Calculated properties

When Tl6SI4 (P4/mnc) is measured, the volume is 36.69 Å³/atom (293 K, diffraction). According to HSE06+D3, Tl6SI4 (P4/mnc) has an atomic volume of 35.1 Å3/atom.
At the DFT-r2SCAN level, Ti3Zn2 (I4/mmm) shows an atomic volume of 15.8 Å3/atom.